Simulation summary

At the DFT (PBEsol) level, Li6WO6 (space group R-3) shows an ε(0) of 16.
According to DFT (r2SCAN), LiHgBiF6 (space group P3) (-0.5% uniaxial strain along [0001]) has an ε(0) of 33.
According to r2SCAN and r2SCAN+rVV10, BaLa2Ge2S8 (space group Cc) has an ε(0) of 12.
At the r2SCAN+U and HSE06 level, double perovskite La2NiPtO6 shows an ε(0) of 18.
According to r2SCAN+U+rVV10 and HSE06, cesium manganese iodide (space group P63/mmc, #194) has an ε(0) of 9.
At the DFT (PBEsol) level, Ca2AuO2Br (space group R-3m, #166) shows an ε(0) of 9.
According to DFT (PBEsol), CsRbCa2P2 (space group P4mm, #99) has an ε(0) of 13.
According to r2SCAN+U and HSE06, FeCr2TiO6 (space group P1, #1) has an ε(0) of 16.
At the r2SCAN and HSE06 level, lanthanum ytterbium oxide perovskite shows an ε(0) of 30. In experiments on it, the static permittivity is 26 (polycrystal, 97% dense, 295 K, microwave).
At the DFT (r2SCAN) level, rubidium peroxide (space group Immm, #71) shows an ε(0) of 6.
According to r2SCAN and HSE06, double perovskite strontium copper tungstate has an ε(0) of 23.
At the DFT (r2SCAN) level, Be2C3 (space group Pnnm, #58) ([010] axis strained uniaxially by +2.4%) shows an ε(0) of 14.